Calculated properties

We ran r2SCAN with spin–orbit coupling on BiBaKO4 in I4mm and found that its SOC-corrected r2SCAN band gap is 1.51 eV.
We ran r²SCAN on a (001)-oriented surface of ordered ZnSn0.5Ge0.5As2 in I-4 (a half layer of As termination above ZnGe and, on the other side, a half layer of As termination above ZnSn) and found that its average surface energy is 0.78 J m-2 and its directionally averaged mean tensile surface stress f is 0.9 N/m.
When In5AgSe8 in P-42m is calculated with a thermal average over PBEsol's bands (fitted to HSE06's, with spin-orbit coupling), the conductivity effective mass of holes from the HSE06 band structure is 1.468 m_0.
When C6H6Cl2KNO3S in P21/c is calculated with r2SCAN+rVV10, the E_above_hull is 356 meV atom⁻¹, the energy of cohesion is 4.46 eV per atom and the density is 1.91 g/cc.
When Ga5Pt2La in Immm is calculated with r²SCAN, the average net Bader charge per La atom is 1.62 e, the average net Bader charge per Pt atom is -1.49 e and the average net Bader charge per Ga atom is 0.27 e.
We ran r²SCAN on Sr2InTiS5 in Cmc21 and found that its stiffness coefficient c11 is 111 GPa, its stiffness coefficient c12 is 26.8 GPa, its stiffness coefficient c13 is 31.3 GPa, its stiffness coefficient c22 is 72.4 GPa, its stiffness coefficient c23 is 35.4 GPa and its stiffness coefficient c33 is 75.6 GPa.
When aluminum phosphide (AlP) in P-3m1 is calculated with r2SCAN+rVV10, the net spin moment is 0.0 μB/atom.
We ran r²SCAN on Ni2CoHf3 in P4/mmm and found that its magnitude of the Ni quadrupole coupling constant is 2.77 MHz and its highest nuclear quadrupole resonance frequency of nickel is 1.38 MHz.
When InIrH6 in C2 is calculated with r2SCAN+rVV10 (remark: elastically unstable), the stiffness coefficient c44 is -0.7 GPa, the stiffness coefficient c55 is 8.1 GPa, the stiffness coefficient c66 is 31.5 GPa, the stiffness coefficient c15 is 0.7 GPa, the stiffness coefficient c25 is 0.4 GPa and the stiffness coefficient c35 is 0.8 GPa.
When Cu31NaO48 in R3 is calculated with r2SCAN+U, the atomic volume is 9 Å³/atom.
When holes in the valence band of YSiF7 in P21 is calculated with r2SCAN with spin–orbit coupling (remark: The holes are so heavy that they may hop rather than move in bands, which the calculation assumes), the Seebeck coefficient at 300 K and a carrier concentration of 1e+18 cm⁻³ is 839 μV/K, the Seebeck coefficient at 300 K and a carrier concentration of 1e+19 cm⁻³ is 641 μV/K, the Seebeck coefficient at 300 K and a carrier concentration of 1e+20 cm⁻³ is 442 μV/K and the Seebeck coefficient at 300 K and a carrier concentration of 1e+21 cm⁻³ is 244 μV/K.
We ran r²SCAN on YPt4Au8 in I4/mmm and found that its Drude plasma frequency is 4.38 eV, its v_F,rms is 6.11 ×10⁵ m/s, its ρ·λ is 17.3 ×10⁻¹⁶ Ω m², its lowest plasma frequency ω_p is 3.90 eV, its maximum plasma frequency is 4.60 eV and its ρ × λ (best axis) is 16.1 ×10⁻¹⁶ Ω m².
We ran r2SCAN+rVV10 on HgGeSe in P3m1 and found that its band center ε_4p − E_VBM of occupied Se states is -3.77 eV.
We ran PET-MAD-S 1.6 (machine-learned potential) on ordered BaMg0.5Cd1.5Ge2 in C222 and found that its atomic volume is 25 Å³/atom.
We ran r2SCAN+rVV10 on Ba3TeSe2 in P-3m1 (at 600 K) and found that its a-axis κ_ph within one 100 nm crystallite is 1.9 W/m·K, its lattice thermal conductivity κ_L of an individual 100 nm crystallite along the b axis is 1.9 W/m·K and its lattice thermal conductivity along the c axis within a single 100 nm grain is 2.0 W/m·K.
When PtMg3Y3Ge2 in P-62m is calculated with r²SCAN, the K_0 is 80 GPa.
We ran r²SCAN on NbRuBa2O6 in Fm-3m and found that its Ba 5d partial density of states at the Fermi level per eV per Ba atom is 0.037, its Ru 4d partial density of states at the Fermi level per eV per Ru atom is 2.42, its Nb 4d partial density of states at the Fermi level per eV per Nb atom is 0.070 and its O 2p partial density of states at the Fermi level per eV per O atom is 0.15.
We ran r2SCAN+rVV10 on C12H20CoN6O8S2 in C2/m and found that its net spin moment is 0.1 μB/atom.
We ran r²SCAN on GaZn8Cu2 in C2/m and found that its smallest zinc–zinc separation d_min is 2.44 Å, its distance between the nearest copper and zinc atoms is 2.47 Å and its distance between the nearest zinc and gallium atoms is 2.48 Å.
When SnCa7N6 in Ibam (at 300 K) is calculated with r²SCAN, the cutoff frequency for 50% of the phonon heat transport in 100 nm grains is 72 cm-1 and the cutoff frequency for 90% of the phonon heat transport in 100 nm grains is 246 cm-1.
When rock-salt CaO in Fm-3m is calculated with r²SCAN, the atomic volume is 14 Å³/atom. Measurements on it find a volume of 13.91 Å³/atom (diffraction).
When Mn3SnN in Cmcm is calculated with r²SCAN (remark: doubtful: it relaxed to a cell whose proportions differ from the given one's by over 8%), the atomic volume is 14 Å³/atom.
When NpRh2K2S6 in C2/m is calculated with HSE, the calculated band gap E_g is 2.1 eV.
When ordered CdSn0.5Ge0.5As2 in I-42m is calculated with r²SCAN, the frequency of the lowest Γ-point optical mode (negative values denote imaginary frequencies) is 46.30 cm-1, the direction-averaged lattice contribution to the thermal conductivity at 300 K is 7.063 W/m·K, the phonon thermal conductivity κ_ph in the plane normal to c at 300 K is 7.728 W/m·K, the phonon thermal conductivity along the c-axis at 300 K is 5.733 W/m·K and the direction-averaged lattice contribution to the thermal conductivity at 300 K with every element isotopically pure is 7.201 W/m·K.
When a (010)-oriented surface of FeCaOSe in Cmc21 (Ca termination above Se) is calculated with r²SCAN, the position of filled surface states above the valence band edge is 0.29 eV and the mean in-plane tensile surface stress is 0.2 N/m.
When Ba2P7Cl in P21/m (at 300 K) is calculated with r2SCAN+rVV10, the wavenumber below which vibrational modes carry 50% of the heat current is 34 cm-1 and the wavenumber below which vibrational modes carry 90% of the heat current is 111 cm-1.
We ran r²SCAN on YPd9Al2 in P4/mmm and found that its K_0 is 163 GPa.
When ordered ZrSn0.125Si0.875 in P-1 is calculated with r2SCAN, Reuss's bound at 300 K, the B_R (300 K, r2SCAN) is 136.0 GPa.
We ran r2SCAN+rVV10 on C2H8N5O3P in P21/c and found that its E_above_hull is 131 meV atom⁻¹, its energy of cohesion is 4.33 eV per atom and its density is 1.74 g/cc.
We ran HSE06+D3 on hcp ruthenium and found that its isotropic shear modulus is 255 GPa, its polycrystalline Young's modulus E is 631 GPa, its isotropic Poisson ratio ν is 0.236, its elastic modulus C11 is 731 GPa, its elastic modulus C12 is 229 GPa and its elastic modulus C13 is 211 GPa. As measured, it has a shear modulus of 172 GPa, a Young's modulus of 430 GPa, a Poisson's ratio of 0.25 (hcp, 298 K, annealed), a C11 of 576.3 GPa, a C12 of 188 GPa (hcp, 300 K) and a C13 of 168.2 GPa (hcp, single crystal, 298 K).
We ran r2SCAN, against HSE06's band edges on the N_O defect in Ta2SnO6 in Pnma and found that its donor transition level below the conduction band minimum is 1.99 eV, its acceptor energy level E_A measured from the top of the valence band is 0.88 eV and its depth of the deepest N level is 0.88 eV.
We ran r2SCAN+rVV10 on C18H20N2O14S2 in P-1 and found that its K_0 is 19 GPa.